DFT results

[r²SCAN+U] monoclinic Ni12Fe7O24 (C2/m) (remark: the magnetic order is undecided): largest atomic moment = 3.99 μB, magnetisation = 0.36 T, size of the spin polarisation at Fermi level = 34 %, lead of parallel spins over the best other order = -92 meV per magnetic atom
[r2SCAN] hexagonal WHfN2 (P-6m2): volume = 11.0 Å³/atom
[HSE06] TlI5 (P-1): calculated least direct gap = 1.38 eV
[EAM (force field)] cubic TiAl2 (Fm-3m): elastic constant C11 = 41.14 GPa, elastic constant C12 = 63.43 GPa, elastic constant C44 = -26.30 GPa
[r²SCAN+U] KBaCrF6 (P3m1) (remark: the magnetic order is undecided): net magnetic moment = 0.33 μB/atom
[PBEsol] Mg2ZnGa (Fm-3m): density = 4.26 g/cm³, states at Fermi level = 0.32 per eV per atom
[HSE06] orthorhombic LiInF4 (Pbcn): calculated band gap = 6.69 eV
[r²SCAN+rVV10] tetragonal Li3PaSe4 (I4/mmm): calculated least direct gap = 1.36 eV
[HSE06] orthorhombic CaPtO3 (Cmcm): net magnetic moment = 0.00 μB/atom
[r²SCAN+rVV10] hexagonal NaGeN (P63mc): density = 4.35 g/cm³, cohesive energy = 3.60 eV/atom
[PBEsol] rutile-type ZrO2: volume = 12.7 Å³/atom; vs measured: ZrO2 (P21/c): volume 11.70 Å³/atom (diffraction)
[PBEsol] orthorhombic Ca3Pd (Cmcm), wavelength: 633, thickness: 10: least plasma energy over polarisations = 2.11 eV, reflectance at 633 nm = 68 %, plasmonic quality −ε1/ε2 at 633 nm = 1.15, lightness L* = 84, redness a* = -4, yellowness b* = 17